DFT results

BEEF-vdW predicts that Ti3Sn (Pm-3m) has a volume of 18.1 Å^3/atom.
DFT (r2SCAN) gives MgRh₂Y₂ (Immm) a volume of 20.8 Å^3/atom.
DFT (r2SCAN) gives YRhZn4 (F-43m) a volume of 15.4 Å^3/atom.
DFT (r2SCAN) gives CdCr₄MnS₈ (F-43m) a volume of 18.9 Å^3/atom.
r2SCAN+rVV10 predicts that ordered Mg₀.₅Hg₀.₅Se (I-42d) has a volume of 27.4 Å^3/atom.
DFT (r2SCAN) gives Cr₄MnV₅ (P4/mmm) a volume of 12.7 Å^3/atom.
DFT (r2SCAN) predicts that CuLaMgZn (Imm2) has a volume of 21.1 Å^3/atom.
r2SCAN+U predicts that O₆Pt₂Ti (Pbcn) has a volume of 10.6 Å^3/atom.
DFT (r2SCAN) predicts that NaAgCuAuS2 (Pbcm) has a volume of 19.7 Å^3/atom.
r2SCAN+rVV10 predicts that NaEu(C2O4)(SO3)·3H2O (P-1) has a volume of 10.5 Å^3/atom. In the lab, it shows a volume of 10.64 Å³/atom (100 K, diffraction).
DFT (r2SCAN) predicts that HfO₆PdSr₂ (Fm-3m) has a volume of 12.9 Å^3/atom.
r2SCAN+D3(BJ) predicts that Hf₂S₄SeSnTe (Cm) has a volume of 25.6 Å^3/atom.